LiAu2Ga (#123) | r²SCAN | atomic volume 15.9 Å³ per atom
BaInO2F (#51) | r²SCAN | atomic volume 15.3 Å³ per atom
hexagonal MoP, +1.5% [1-100] uniaxial strain | GGA-PBEsol | atomic volume 14.2 Å³ per atom; vs experimental value: unstrained MoP (P-6m2): volume 14.35 Å³/atom (diffraction)
LaAg (#62) | r²SCAN | atomic volume 28.7 Å³ per atom; vs experimental value: LaAg (Pm-3m): volume 26.58 Å³/atom (diffraction)
NiHgF3 (Pm-3m) | GGA-PBE | atomic volume 13.7 Å³ per atom
Ga2Al3P2As3 (Cm) | MACE-MPA-0 (machine-learned potential) | atomic volume 22.3 Å³ per atom
TlHgO (#12) | r2SCAN+rVV10 | atomic volume 23.0 Å³ per atom
BaAg2O2 (#141) | GGA-PBEsol | atomic volume 18.0 Å³ per atom
NaRhS2 (R3m) | r²SCAN | atomic volume 17.9 Å³ per atom
K4NiPd3F12 (Im-3m) | r2SCAN+U | atomic volume 14.9 Å³ per atom
CsNaAc2O4 (#156) | GGA-PBEsol | atomic volume 19.8 Å³ per atom
GdRh2Ni8Si2 (#129) | PBE+U | atomic volume 12.8 Å³ per atom
Tl2SnAs2Se6 (#147) | r2SCAN+rVV10 | atomic volume 28.3 Å³ per atom
PtB (#166) | r²SCAN | atomic volume 11.6 Å³ per atom; vs experimental value: PtB (P63/mmc): volume 9.91 Å³/atom (diffraction)
HfSn3S8 (#166) | WC | atomic volume 23.3 Å³ per atom
Ru3Cu (#187) | GGA-PBE | atomic volume 13.5 Å³ per atom
Au3AsSe (#160) | r2SCAN+D4 | atomic volume 22.4 Å³ per atom
CsIrF6 (#148) | r²SCAN | atomic volume 17.7 Å³ per atom
PdAgSn2 (P-3m1) | r²SCAN | atomic volume 21.5 Å³ per atom
YPd2Be3 (P6/mmm) | r²SCAN | atomic volume 14.2 Å³ per atom
LiUO2(BO3) (#1) | r2SCAN+rVV10 | atomic volume 11.8 Å³ per atom; vs experimental value: LiUO2(BO3) (P21/c): volume 12.58 Å³/atom (diffraction)
Sr2CaZnSn2 (#26) | HSE | atomic volume 30.9 Å³ per atom
hexagonal YSi2 | r2SCAN+rVV10 | atomic volume 18.9 Å³ per atom; vs experimental value: volume 17.71 Å³/atom (diffraction)
CsCoCl4 (#14) | r2SCAN+U | atomic volume 28.6 Å³ per atom
KVCl3 (#194) | r2SCAN+U+rVV10 | atomic volume 24.3 Å³ per atom
AlB2-type LuB2 | LDA | atomic volume 10.6 Å³ per atom; vs experimental value: volume 11.26 Å³/atom (diffraction)
CoRu3Al4 (#229) | GGA-PBEsol | atomic volume 12.8 Å³ per atom
CdReCO6 (P-1) | r²SCAN | atomic volume 16.2 Å³ per atom
NaTaN2 (#166), spin polarisation off | r²SCAN | atomic volume 11.9 Å³ per atom
Tl3ScF6 (#14) | r²SCAN | atomic volume 19.1 Å³ per atom
NaTaO3 (#148) | r²SCAN | atomic volume 12.8 Å³ per atom; vs experimental value: NaTaO3 (Pnma): volume 11.74 Å³/atom (diffraction)
HfSe2S (P21/m) | HSE06+D3 | atomic volume 21.1 Å³ per atom